Within PBEsol, LiUO2(BO3) in P1 is found to have a mean atomic volume of 12.0 Å³/atom. In experiments on LiUO2(BO3) (P21/c), the volume is 12.58 Å³/atom (diffraction).
Within PBE0, NaOH·H2O in Cc is found to have a theoretical direct band gap of 6.45 eV and a ρ_calc of 1.60 g/cc. In the lab, NaOH(H2O)1 (orthorhombic, Pbca) shows a density of 1.72 g/cm³.